DFT results

Calculations on Li2InIO6 (R3) with PBE yield a formation energy of -1.17 eV per atom.
Calculations on Sc2O2Se (P63/mmc) with r²SCAN yield a net magnetic moment of 0.00 μB per atom.
Calculations on B2 TiRu ((110) in-plane biaxial strain of +1%) with PET-OMat-S (machine-learned potential) yield a lowest optical phonon at the zone centre (negative if imaginary) of 202.3 cm⁻¹.
Calculations on YLiGe (P6_3mc) with r2SCAN+D3(BJ)-ATM+SOC yield a volume of 19.7 Å³ per atom.
With r²SCAN, we obtain for CsLaO2 (R-3m) a volume of 21.2 Å³ per atom.
Calculations on Mg4CdZnN4 (P4/mmm) with r²SCAN yield a formation energy of -0.59 eV per atom.
Calculations on IrRh3Al4 (Im-3m) with PBEsol yield a density of states within about 0.4 eV of the Fermi level of 0.282 states/eV per atom, a shear modulus (Hill average) of 103.7 GPa, a Young's modulus (Hill average) of 269.2 GPa, a highest zone-centre vibration of the computed cell of 346.2 cm⁻¹, an energy of mixing from IrAl and RhAl in the Pm-3m structure of -2.362 meV/atom and a Poisson's ratio (Hill average) of 0.297.
Calculations on a 2D sheet of HfSeTe (P3m1) (4-layer-thick film) with PBE+D3(BJ) yield a cleavage energy of 0.48 J/m².
With PBE, we obtain for Li4LaBi3 (P4/mmm) a net magnetic moment of 0.00 μB per atom.
With HSE06, we obtain for ordered Ta0.5Nb0.5Cl4 (C2) a calculated least direct gap of 2.11 eV.
With r2SCAN+rVV10, we obtain for NbKrBr5 (P-1) (spin polarization neglected) a calculated least direct gap of 1.75 eV.
Calculations on LuTi2Se4 (C2/m) with r²SCAN yield a largest atomic moment of 1.04 μB, a magnetisation of 0.00 T, a size of the spin polarisation at Fermi level of 0.0 % and a lead of parallel spins over the best other order of -4 meV per magnetic atom.
With r²SCAN, we obtain for Co2NiSi (Fm-3m) a density of 8.01 g/cm³, an energy above competing phases of 72 meV/atom, a cohesive energy of 4.94 eV/atom and a states at Fermi level of 0.95 per eV per atom.
Calculations on Be5Al3B4 (I-42m) with r²SCAN yield a net magnetic moment of 0.00 μB per atom.
With r2SCAN+U, we obtain for BaLaCrO4 (I4mm) a formation energy of -3.11 eV per atom.
Calculations on copper aluminium disulphide (P3m1) with HSE06 yield a calculated band gap of 2.38 eV. In experiments on CuAlS2 (chalcopyrite, I-42d), the band gap is 3.5 eV (direct).
Calculations on Ce5Fe2B6 (R-3m) with PBE yield a density of 8.22 g/cm³, an energy above competing phases of -39 meV/atom, a cohesive energy of 5.78 eV/atom and a states at Fermi level of 1.32 per eV per atom.
With PBEsol, we obtain for rock-salt rubidium iodide a lattice constant a of 7.292 Å, a density of 3.638 g/cm³, a mean distance to the nearest neighbour of 3.646 Å and a mean distance from I to its 6 nearest neighbours of 3.646 Å. Experimentally, RbI (Fm-3m) has a = 7.32 Å (rocksalt) and a density of 3.5 g/cm³ (initial density of shock-compression sample).
With HSE06, we obtain for La4N2Te3 (Pnnm) a volume of 30.0 Å³ per atom.
With GFN1-xTB (tight binding), we obtain for Pd (Fm-3m) (at 2 GPa) a volume of 15.6 Å³ per atom. As measured, Pd (Fm-3m) at ambient pressure has a volume of 14.71 Å³/atom (diffraction).
With PBEsol, we obtain for half-Heusler titanium nickel stannide a calculated smallest direct gap of 1.188 eV.
With linear response in PBEsol, we obtain for NaCa3N (P6_3/mmc) an electron-phonon coupling λ of 0.16.
With PBE, we obtain for V3As2 (P4/m) a formation energy of -0.48 eV per atom.
Calculations on Sr2Fe3O4Cl2 (I4/mmm) with r²SCAN yield a density of 4.27 g/cm³, a cohesive energy of 4.83 eV/atom and a states at Fermi level of 0.22 per eV per atom.